Values from experiment

[measured] DyRhSn (P-62m, in a non-collinear pattern, by magnetometry and Mössbauer spectroscopy, on a polycrystal, at low temperature): magnetic order = antiferromagnetic
[measured] BaFeO2F (P63/mmc, powder, 6H hexagonal perovskite, 300 K): magnetic order = antiferromagnetic
[measured] Ho3Cu4Ge4 (Immm, by neutron diffraction, on a powder): magnetic order = antiferromagnetic
[measured] PrPt2B2C (I4/mmm, on single crystals and polycrystals): magnetic order = none